Simulation summary

formula & symmetry & theory & result & experiment \\
\hline
SrSnO3 & Cmcm & r2SCAN & shear modulus 79.6 GPa; tensile modulus 201 GPa; transverse contraction ratio 0.27; calculated density 6.38 g/cm^3; bulk modulus under hydrostatic loading 142 GPa; universal anisotropy index A^U 0.50 & SrSnO3 (orthorhombic, Pnma): density = 6.56 g/cm³ (powder, X-ray density) \\
C4H12F3FeN2O4S & P-1 & r2SCAN+rVV10 & shear modulus 15.3 GPa; tensile modulus 39.3 GPa; transverse contraction ratio 0.28; calculated density 2.20 g/cm^3; bulk modulus under hydrostatic loading 28.7 GPa; universal anisotropy index A^U 0.82 & - \\
PbMg15Te16 & I-43m & r2SCAN & shear modulus 11 GPa; tensile modulus 31 GPa & - \\
Ag3CuF8 & R-3m & r2SCAN & shear modulus 25.3 GPa; tensile modulus 69.9 GPa; transverse contraction ratio 0.38; calculated density 5.90 g/cm^3; bulk modulus under hydrostatic loading 97.9 GPa; universal anisotropy index A^U 1.2 & - \\
C14H14Cl2CuN2O2 & P-1 & r2SCAN+rVV10 & shear modulus 5.9 GPa; tensile modulus 15.4 GPa; transverse contraction ratio 0.31; calculated density 1.75 g/cm^3; bulk modulus under hydrostatic loading 12.5 GPa; universal anisotropy index A^U 3.6 & - \\
RhAsTe & P213 & r2SCAN & shear modulus 84.3 GPa; tensile modulus 208 GPa; transverse contraction ratio 0.23; calculated density 8.50 g/cm^3; bulk modulus under hydrostatic loading 129 GPa; universal anisotropy index A^U 0.24 & RhAsTe (pyrite-type derivative): density = 8.66 g/cm³ (298 K, X-ray density) \\
ZrTiO4 & P1 & r2SCAN & shear modulus 79.7 GPa; tensile modulus 210 GPa; transverse contraction ratio 0.32; calculated density 5.12 g/cm^3; bulk modulus under hydrostatic loading 186 GPa; universal anisotropy index A^U 0.67 & ZrTiO4 (alloy, Pbcn): Young's modulus = 161 GPa (impulse excitation on ceramics of several porosities); ZrTiO4 (columbite-type (alpha-PbO2), disordered cations, Pbcn): bulk modulus = 144 GPa (ceramic, 300 K, high-pressure x-ray diffraction); ZrTiO4 (orthorhombic, Pbcn): density = 5.15 g/cm³ (theoretical density from unit cell) \\
Mn5O8 & C2/m & r2SCAN+U & shear modulus 51.6 GPa; tensile modulus 129 GPa; transverse contraction ratio 0.25; calculated density 4.31 g/cm^3; bulk modulus under hydrostatic loading 75.9 GPa; universal anisotropy index A^U 3.3 & density = 4.85 g/cm³ (monoclinic, 293 K) \\
Zr8Pd3Ag & P4/mmm & r2SCAN & shear modulus 48.6 GPa; tensile modulus 129 GPa; transverse contraction ratio 0.33; calculated density 7.87 g/cm^3; bulk modulus under hydrostatic loading 123 GPa; universal anisotropy index A^U 0.77 & - \\
CeNI & P4/nmm & r2SCAN+rVV10 & shear modulus 27.1 GPa; tensile modulus 65.7 GPa; transverse contraction ratio 0.21; calculated density 6.36 g/cm^3; bulk modulus under hydrostatic loading 27.9 GPa; universal anisotropy index A^U 3.8 & - \\
HfPdAl & P-62m & r2SCAN & shear modulus 69.9 GPa; tensile modulus 182 GPa; transverse contraction ratio 0.30; calculated density 9.97 g/cm^3; bulk modulus under hydrostatic loading 154 GPa; universal anisotropy index A^U 0.83 & - \\
K2Dy4Cu4S9 & C2/m & r2SCAN & shear modulus 36 GPa; tensile modulus 91 GPa & - \\
BaV2SiO8 & P-3 & r2SCAN & shear modulus 42.0 GPa; tensile modulus 94.2 GPa; transverse contraction ratio 0.12; calculated density 3.96 g/cm^3; bulk modulus under hydrostatic loading 39.7 GPa; universal anisotropy index A^U 0.71 & - \\
Li2MgBr4 & Cmmm & r2SCAN+rVV10 & shear modulus 16 GPa; tensile modulus 40 GPa & - \\
BaSr2O3 & P-3m1 & r2SCAN+rVV10 & shear modulus 51 GPa; tensile modulus 129 GPa & - \\
Bi2ScAlO6 & P21/c & r2SCAN & shear modulus 78.2 GPa; tensile modulus 205 GPa; transverse contraction ratio 0.31; calculated density 8.16 g/cm^3; bulk modulus under hydrostatic loading 181 GPa; universal anisotropy index A^U 0.31 & - \\
SrMgPt2Zn2 & P-3m1 & r2SCAN & shear modulus 29.3 GPa; tensile modulus 78.2 GPa; transverse contraction ratio 0.33; calculated density 8.82 g/cm^3; bulk modulus under hydrostatic loading 74.1 GPa; universal anisotropy index A^U 0.40 & - \\
Sc2Zn2Sn & P4/mbm & r2SCAN & shear modulus 55.4 GPa; tensile modulus 136 GPa; transverse contraction ratio 0.23; calculated density 5.79 g/cm^3; bulk modulus under hydrostatic loading 83.1 GPa; universal anisotropy index A^U 0.13 & - \\
(NH4)2VOF4 & Pna21 & r2SCAN+U+rVV10 & shear modulus 18.9 GPa; tensile modulus 48.4 GPa; transverse contraction ratio 0.28; calculated density 2.36 g/cm^3; bulk modulus under hydrostatic loading 36.5 GPa; universal anisotropy index A^U 0.29 & - \\
Cu2Ti3V(PO4)6 & P1 & r2SCAN+U & shear modulus 50 GPa & - \\
Mg6MnVO8 & P4/mmm & r2SCAN+U & shear modulus 119 GPa; tensile modulus 288 GPa; transverse contraction ratio 0.21; calculated density 4.08 g/cm^3; bulk modulus under hydrostatic loading 168 GPa; universal anisotropy index A^U 0.03 & - \\
CaMg4ZnN4 & P-31m & r2SCAN & shear modulus 54 GPa; tensile modulus 139 GPa & - \\
SrCu2S2 & Pnma & r2SCAN & shear modulus 36.6 GPa; tensile modulus 95.2 GPa; transverse contraction ratio 0.30; calculated density 5.15 g/cm^3; bulk modulus under hydrostatic loading 79.1 GPa; universal anisotropy index A^U 0.19 & - \\
ScCu4In & F-43m & r2SCAN & shear modulus 67.7 GPa; tensile modulus 173 GPa; transverse contraction ratio 0.27; calculated density 7.97 g/cm^3; bulk modulus under hydrostatic loading 128 GPa; universal anisotropy index A^U 0.10 & - \\
Sr16IrV7O32 & P4/mmm & r2SCAN+U & shear modulus 80 GPa; tensile modulus 201 GPa & - \\
Pt6AuZn5 & Immm & r2SCAN & shear modulus 62 GPa; tensile modulus 167 GPa & - \\
HfNiIrGa & I-4m2 & r2SCAN & shear modulus 50.8 GPa; tensile modulus 141 GPa; transverse contraction ratio 0.38; calculated density 14 g/cm^3; bulk modulus under hydrostatic loading 200 GPa; universal anisotropy index A^U 5.9 & - \\
Co7(TeO3)4Br6 & C2/c & r2SCAN+U & shear modulus 16.7 GPa; tensile modulus 42.9 GPa; transverse contraction ratio 0.29; calculated density 4.87 g/cm^3; bulk modulus under hydrostatic loading 31.5 GPa; universal anisotropy index A^U 0.95 & - \\
CaYNi & Cmcm & r2SCAN & shear modulus 18.6 GPa; tensile modulus 47.9 GPa; transverse contraction ratio 0.29; calculated density 3.82 g/cm^3; bulk modulus under hydrostatic loading 36.0 GPa; universal anisotropy index A^U 0.69 & - \\
MgAu2Zn2Ga2 & C2/m & r2SCAN & shear modulus 20.7 GPa; tensile modulus 57.6 GPa; transverse contraction ratio 0.39; calculated density 9.48 g/cm^3; bulk modulus under hydrostatic loading 83.0 GPa; universal anisotropy index A^U 2.7 & - \\
BaSiN2 & Cmce & r2SCAN & shear modulus 40.6 GPa; tensile modulus 108 GPa; transverse contraction ratio 0.33; calculated density 5.27 g/cm^3; bulk modulus under hydrostatic loading 99.2 GPa; universal anisotropy index A^U 2.1 & - \\
CaInGa & P63mc & r2SCAN & shear modulus 41.0 GPa; tensile modulus 96.5 GPa; transverse contraction ratio 0.18; calculated density 5.19 g/cm^3; bulk modulus under hydrostatic loading 48.6 GPa; universal anisotropy index A^U 0.22 & - \\